Q: What does BEEF-vdW give for AlSn3Cu2 (Fmm2)?
A: The volume is 20 Å³/atom.

Q: What does r2SCAN+D3(BJ) give for AlGa3Se2S2 (Pm)?
A: The volume is 23 Å³/atom.

In experiments on TiSe (P63/mmc), the volume is 17.06 Å³/atom (diffraction).
Q: What does DFT-PBEsol give for TiSe (Pm-3m)?
A: The volume is 16 Å³/atom.

Task: estimate the DFT (LDA) result for CdTeSe2 (C2/m).
Answer: volume 25 Å³/atom

Experimentally, unstrained Ca3Cu2Zn2P4 (P-3m1) has a volume of 18.71 Å³/atom (diffraction).
Task: estimate the WC result for Ca3Cu2Zn2P4 (P-3m1) (-4.5% uniaxial strain parallel to [0001]).
Answer: volume 18 Å³/atom

Q: What does DFT (r2SCAN) give for YMnNiSi2 (I-4m2)?
A: The volume is 16 Å³/atom.

Task: estimate the DFT (r2SCAN) result for SrY2BiSe6 (P63/mcm).
Answer: volume 33 Å³/atom

Q: What does DFT-PBEsol give for LaBi2Sc3O9 (Cm)?
A: The volume is 13 Å³/atom.

Task: estimate the r2SCANh result for Lu8Bi7SiO32 (C2).
Answer: volume 12 Å³/atom

Q: What does DFT-PBEsol give for InAl2N3 (I-4m2) (+3% uniaxial strain along [110])?
A: The volume is 12 Å³/atom.

Task: estimate the BLYP result for Ti2PtNiSi2 (R3m).
Answer: volume 16 Å³/atom

Experiment gives TiRh (P4/mmm) a volume of 14.60 Å³/atom (diffraction).
Task: estimate the DFT (r2SCAN) result for TiRh (P4/mmm).
Answer: volume 15 Å³/atom

Task: estimate the DFT (r2SCAN) result for YCu2Zn10 (Fmmm).
Answer: volume 15 Å³/atom

Task: estimate the hybrid DFT (HSE06) result for NbCoSi (R-3m).
Answer: volume 15 Å³/atom

Q: What does DFT (r2SCAN) give for Nd8O9Se3 (C2/m)?
A: The volume is 19 Å³/atom.

Experimentally, C8H7CuIN3 (P-1) has a volume of 11.83 Å³/atom (298 K, diffraction).
Task: estimate the r2SCAN+rVV10 result for C8H7CuIN3 (P-1).
Answer: volume 11 Å³/atom

Q: What does PET-OMat-S (machine-learned potential) give for CaInSn (P63/mmc) (at a pressure of 1 GPa)?
A: The volume is 27 Å³/atom.

Q: What does DFT-PBEsol give for TaCu5 (P-62m)?
A: The volume is 12 Å³/atom.

Task: estimate the MS-PBEl result for chalcopyrite ZnGeSb2.
Answer: volume 29 Å³/atom

Task: estimate the DFT (r2SCAN) result for HfPtAl (P-62m).
Answer: volume 17 Å³/atom

Task: estimate the DFT (r2SCAN) result for Cd5Mg2Te7 (R3m).
Answer: volume 35 Å³/atom

Task: estimate the DFT (LDA) result for Li6BiSb (P4/mmm).
Answer: volume 17 Å³/atom

Q: What does hybrid DFT (HSE06) give for RuCu3 (Pm-3m)?
A: The volume is 12 Å³/atom.

Q: What does DFT (r2SCAN) give for SrRuCuGe2 (I-4m2)?
A: The volume is 19 Å³/atom.